{"formula": "CrB-type vanadium monoboride", "case": "-2.25% strain applied along the [100] axis", "xc": "SCAN+rVV10", "cell volume per atom [A^3/atom]": 8.8, "lab value": "unstrained VB (Cmcm): volume = 9.43 Å³/atom (diffraction)"}